Simulation summary

Rb2GaTi(AsO4)3 (Cc, monoclinic), spin-restricted
functional: r2SCAN
average volume per atom: 15 Å3/atom

La2Zn3P4 (P21/m, monoclinic)
functional: r²SCAN+rVV10
average volume per atom: 21 Å3/atom

TiNb5W2Al4 (I4mm, tetragonal)
functional: MACE-MPA-0 (machine-learned potential)
average volume per atom: 17 Å3/atom

ordered Cd0.5Zn0.5S0.5Se0.5 (P3m1, trigonal), (0001) biaxial strain, ε = -2.4%
functional: Stillinger-Weber (force field)
average volume per atom: 23 Å3/atom

ScTiCu4ZnAl (P4/mmm, tetragonal)
functional: r2SCAN
average volume per atom: 14 Å3/atom

Mg5Rh4Ag (P4/mmm, tetragonal)
functional: r2SCAN
average volume per atom: 15 Å3/atom

Au4AgCuAl2 (R-3m, rhombohedral)
functional: EAM (force field)
average volume per atom: 17 Å3/atom

MgHgO2 (R-3m)
functional: r²SCAN+rVV10
average volume per atom: 13 Å3/atom

MnCu4ZnGa2 (P4/mmm, tetragonal)
functional: MACE-MPA-0 (machine-learned potential)
average volume per atom: 13 Å3/atom

Ta4Mn (I4/m)
functional: HSE06
average volume per atom: 17 Å3/atom

MoGe (P213, cubic)
functional: PET-OMAD-S (machine-learned potential)
average volume per atom: 15 Å3/atom

Ba8AgN2 (C2/m, monoclinic)
functional: r²SCAN+rVV10
average volume per atom: 52 Å3/atom

alpha-cobaltous sulfate
functional: r2SCAN
average volume per atom: 11 Å3/atom
lab value: CoSO4 (Pnma): volume = 11.45 Å³/atom (diffraction)

RbAg2AuS2 (C2/c, monoclinic)
functional: PBEsol
average volume per atom: 27 Å3/atom

Sr2CaRuO6 (I4/m, tetragonal), (001) biaxial strain, ε = -2.4%
functional: MACE-MPA-0 (machine-learned potential)
average volume per atom: 14 Å3/atom

FeTaF6 (Fm-3m, cubic), uniaxial strain ∥ [001]: +1%
functional: r2SCAN
average volume per atom: 16 Å3/atom